First-principles data

compound	symmetry	functional	average volume per atom [Å³ per atom]	lab value
kotoite-type cadmium orthoborate	-	DFT-r2SCAN	11.8	volume = 11.70 Å³/atom (290 K, diffraction)
TaCr₄Ga intermetallic	F-43m	DFT-r2SCAN	13.0	-
yttrium cobalt rhodium germanide Y₂Co₂RhGe	C2/m	PET-OMat-S (machine-learned potential)	16.6	-
MnIr₃ intermetallic	C2/m	DFT-r2SCAN	14.0	-
hexagonal molybdenum phosphide	-	PET-MAD-S 1.6 (machine-learned potential)	14.4	volume = 14.35 Å³/atom (diffraction)
yttrium aluminum hydride YAlH₆	R-3m	DFT-r2SCAN	8.4	-
yttrium iridium oxide YIrO₅	C2/c	DFT-r2SCAN	13.9	-
Y2Cu2Bi	P4/mbm	DFT-r2SCAN	22.0	-
MgFeIr intermetallic	P4/nmm	DFT-r2SCAN	15.1	-
MnFe3Ag2Al6	I4mm	PET-OMat-S (machine-learned potential)	13.6	-
Ga2GeSe	I-42d	rev-vdW-DF2	24.4	-
CsRbZnH4	Cmcm	DFT-PBEsol	16.7	-